First-principles data

With r²SCAN, we obtain for orthorhombic Y2Pd3 [#71] an elastic constant (C44) of 19.3 GPa, an elastic constant (C55) of 37.5 GPa and an elastic constant (C66) of 43.4 GPa.
With r2SCAN+SOC, we obtain for n-type carriers in triclinic lanthanum(III) hypophosphite (La(H2PO2)3) [#2] (remark: The electrons are so heavy that they may hop rather than move in bands, which the calculation assumes) a Seebeck coefficient at 600 K (doping 1e+18 per cm³) of -866 μV/K, a Seebeck coefficient at 600 K (doping 1e+19 per cm³) of -668 μV/K, a Seebeck coefficient at 600 K (doping 1e+20 per cm³) of -469 μV/K and a Seebeck coefficient at 600 K (doping 1e+21 per cm³) of -268 μV/K.
With r²SCAN, we obtain for W6Mo5Mn [P-1] a states at Fermi level with spin-orbit coupling of 0.50 per eV per atom.
Calculations on Fr3As2Br9 [P-3m1] with r2SCAN+rVV10 yield a nearest neighbours (As–Br) of 2.51 Å and a nearest neighbours (Fr–Br) of 3.79 Å.
With GGA-PBEsol, we obtain for rhombohedral Na2ZnGeCl6 [#146] an elastic Debye temperature of 173.4 K.
With HSE06, we obtain for monoclinic Ba4SbIBr2 [#10] a calculated band gap of 0.00 eV.
Calculations on holes in MgNb2O6 [C2/m] with r2SCAN+SOC yield a Seebeck coefficient at 900 K (doping 1e+18 per cm³) of 874 μV/K, a Seebeck coefficient at 900 K (doping 1e+19 per cm³) of 676 μV/K, a Seebeck coefficient at 900 K (doping 1e+20 per cm³) of 478 μV/K and a Seebeck coefficient at 900 K (doping 1e+21 per cm³) of 281 μV/K.
With r2SCAN+rVV10, we obtain for a random substitutional alloy of Sb3.571Bi0.429GeTe7 [#164] a mixing energy of 0.4 meV/atom, an interaction parameter of 0.014 eV per shared site, a density of 6.46 g/cm³ and a volume above Vegard's law of 0.2 %.
Calculations on ScZr2NiCu2Ga3 [Amm2] with r²SCAN yield a plasma frequency of 2.85 eV, a rms Fermi velocity of 2.70 ×10⁵ m/s, a resistivity times mean free path of 18.0 ×10⁻¹⁶ Ω m², a lowest plasma frequency of 2.10 eV, a highest plasma frequency of 3.88 eV and a resistivity times mean free path along best axis of 10.0 ×10⁻¹⁶ Ω m².
Calculations on InGeS3 [C2/m] (-1% biaxial strain in the (001) plane) with rVV10 yield a lowest optical phonon at the zone centre (negative if imaginary) of 28.49 cm⁻¹.
With r²SCAN, we obtain for orthorhombic V3Sn [#63] a colour CIELAB (L*) of 78, a colour CIELAB (a*) of 0.00, a colour CIELAB (b*) of 2 and a colour CIELAB (C*) of 2.
Calculations on rhombohedral Al5P2As2Bi [#160] (-1.5% (0001) biaxial strain) with GGA-PBEsol yield a lowest optical phonon at the zone centre (negative if imaginary) of 30.55 cm⁻¹.
Calculations on the YGe3(001)/boron arsenide (111)B interface with r2SCAN+rVV10 yield a shortest distance across of 2.00 Å and an interface dipole of -1.14 eV.
With r2SCAN+rVV10, we obtain for tetragonal CsSn2Cl5 [#140] (remark: has imaginary modes) a most imaginary phonon frequency of -37 cm-1, a highest phonon frequency of 265 cm-1 and a highest longitudinal phonon frequency at gamma of 265 cm-1.
Experimentally, Sb2Te2Se (R-3m) has a highest zone-centre phonon of 168 cm⁻¹ (rhombohedral tetradymite-type, 300 K, polarised micro-Raman). With r2SCAN+rVV10, we obtain for tetradymite-type Sb2Te2Se [#166] (remark: without LO-TO splitting) a top optical phonon of 184 cm⁻¹.
Calculations on rhombohedral indium(II) selenide with an independent-particle absorption spectrum (r2SCAN, shifted to r2SCAN+rVV10's gap) yield a calculated height of the onset of absorption above the band gap of 0.24 eV.